Calculations on NaPr₂RuO₆ (No. 14) with HSE (remark: 4f levels left out) yield a computed least direct gap of 2.87 eV. With HSE, we obtain for LiCu₃TiSe₄ (No. 215) a computed least direct gap of 2.68 eV and a computed band gap with spin-orbit coupling of 2.20 eV. Experimentally, it has a band gap of 1.86 eV (powder, diffuse reflectance). Calculations on TlBiS₂ (thallium bismuth sulfide) (No. 166) with rev-vdW-DF2 yield a computed least direct gap of 0.36 eV. Experiment gives it a band gap of 0.4 eV. With HSEsol, we obtain for RbSc(SeO₃)₂ (No. 186) a computed least direct gap of 6.01 eV. Experimentally, it has an optical gap of 4.9 eV (298 K, UV-vis diffuse reflectance). Calculations on LiSO₃Cl (lithium chlorosulfonate) (No. 12) with HSE yield a computed least direct gap of 6.44 eV and a computed band gap with spin-orbit coupling of 6.44 eV. With HSE, we obtain for NaCaTiTaO6 (Pc) a computed least direct gap of 4.12 eV and a computed band gap with spin-orbit coupling of 4.04 eV. With HSE, we obtain for Ba(H2S)(SH)2 (Pmc21) a computed least direct gap of 4.86 eV and a computed band gap with spin-orbit coupling of 4.84 eV. Calculations on C₂H₂CdIN₃S (No. 60) with r2SCAN+rVV10 yield a computed least direct gap of 3.75 eV and a computed band gap with spin-orbit coupling of 3.68 eV. With HSE, we obtain for NiC2N4H2 (Pnnm) a computed least direct gap of 4.40 eV. With HSE, we obtain for Rb₃Dy₂ErS₆ (No. 12) (remark: 4f levels left out) a computed least direct gap of 3.63 eV. With HSE, we obtain for Zn₂FeTaO₆ (No. 11) a computed least direct gap of 3.78 eV and a computed band gap with spin-orbit coupling of 3.74 eV. Calculations on α-tin monoselenide (cell and ions relaxed in r2SCAN+rVV10) with DD-r2SCANH with spin-orbit coupling yield a computed least direct gap of 1.40 eV. Experiment gives it a smallest direct gap of 1.2 eV (orthorhombic, 300 K).